Calculated properties

Ag$_2$Ca$_2$F$_7$ (C2/m) | DFT (r2SCAN) | resistivity times mean free path along worst axis 736 ×10⁻¹⁶ Ω m² | spin polarisation of current -100 %
Cd$_2$Rb$_2$PAs (P3m1) | PET-MAD-S 1.6 (machine-learned potential) (remark: without LO-TO splitting) | highest zone-center phonon 229 cm-1
Y$_2$BaO$_4$ (Pnma), neutral vacancy on the yttrium sublattice ($\mathrm{V_{Y}}$), 4c site (0.07, 0.25, 0.39), under Y-rich conditions | DFT (r2SCAN) | formation energy 12.8 eV
AlMo$_2$ (Cmcm) | SCAN+rVV10 | formation energy -0.2 eV/atom
AlScYN$_3$ (P3m1), uniaxially strained by +0.8% along [1$\bar{1}$00] | DFT (r2SCAN) | lowest optical phonon at the zone centre (negative if imaginary) 144.0 cm⁻¹ | mean lattice thermal conductivity at 300 K 6.201 W/(m K) | lattice thermal conductivity across the c axis at 300 K 6.247 W/(m K) | lattice thermal conductivity along the c axis at 300 K 6.109 W/(m K) | mean lattice thermal conductivity at 300 K with a single isotope of each element 6.202 W/(m K)
La4O4(O2)3 (C2/m) | DFT (r2SCAN) | bulk modulus 41 GPa
NiRuAl3 (I4mm) | r2SCAN+rVV10 | density of states within about 0.4 eV of the Fermi level 0.276 states/eV per atom | energy relative to the Cmmm order -48.46 meV/atom
InY$_2$As (R$\bar{3}$m) | r2SCAN+rVV10 | volume 27 Å³/atom
ordered Cd$_{0.5}$Zn$_{0.5}$O (Pna2$_1$) | DFT (r2SCAN) | electron density of states mass 0.12 m_e | effective density of conduction states at 300 K 9.9e+17 per cm³ | distance to the next conduction band 3.97 eV | hole mass 1.8 m_e | hole density of states mass 2.6 m_e | effective density of valence states at 300 K 1.1e+20 per cm³
CsK2Sb (Fm-3m) | r2SCAN+rVV10 | distance to the next valence band 0.00 eV
CaSrCs$_2$Br$_6$ (P2$_1$/c) | an estimate of Ce³⁺'s light (PBEsol ΔSCF and a learned potential's force constants, scaled to measurement) | estimated energy of Ce³⁺'s 5d-4f emission 3.51 eV
WY$_2$Ba$_3$O$_9$ (Immm) | DFT (r2SCAN) (remark: has imaginary modes) | electronic permittivity 4.31 | refractive index 2.08 | birefringence 0.001 | reflectance below the gap 0.122 | electronic polarisability 29.2 Å³ per formula unit | highest polar longitudinal frequency 822 cm-1